First-principles data

Q: What does r2SCAN+rVV10 give for ZnCd2MgTe4 (I-4)?
A: The mean linear thermal expansion at 300 K in the full quasi-harmonic approximation by r2SCAN is 6.1 10⁻⁶/K, the share of the positive part of the expansion at 300 K that modes with a negative Grüneisen parameter cancel, by r2SCAN is 40 %, the highest thermal expansion in any direction at 300 K by r2SCAN is 6.2 10⁻⁶/K, the lowest thermal expansion in any direction at 300 K by r2SCAN is 5.6 10⁻⁶/K and the thermal expansion along the least expanding axis at 300 K by r2SCAN with dispersion forces is 5.6 10⁻⁶/K.

Task: estimate the DFT-r2SCAN result for β-FeB (Pnma).
Answer: mean linear thermal expansion at 300 K in the full quasi-harmonic approximation by r2SCAN 7.6 10⁻⁶/K and share of the positive part of the expansion at 300 K that modes with a negative Grüneisen parameter cancel, by r2SCAN 0.00 %
In experiments on FeB (Pnma), the linear thermal expansion coefficient is 9.5 10⁻⁶/K (approximate, up to about 100 C).

Q: What does DFT-r2SCAN give for zinc blende CdO?
A: The mean linear thermal expansion at 300 K in the full quasi-harmonic approximation by r2SCAN is 0.5 10⁻⁶/K and the share of the positive part of the expansion at 300 K that modes with a negative Grüneisen parameter cancel, by r2SCAN is 92 %.
When CdO (Fm-3m) is measured, the linear thermal expansion coefficient is 14 10⁻⁶/K (300 K, handbook value).

Task: estimate the DFT-r2SCAN result for ZrHfBa2O6 (Fm-3m).
Answer: mean linear thermal expansion at 300 K in the full quasi-harmonic approximation by r2SCAN 6.2 10⁻⁶/K and share of the positive part of the expansion at 300 K that modes with a negative Grüneisen parameter cancel, by r2SCAN 8 %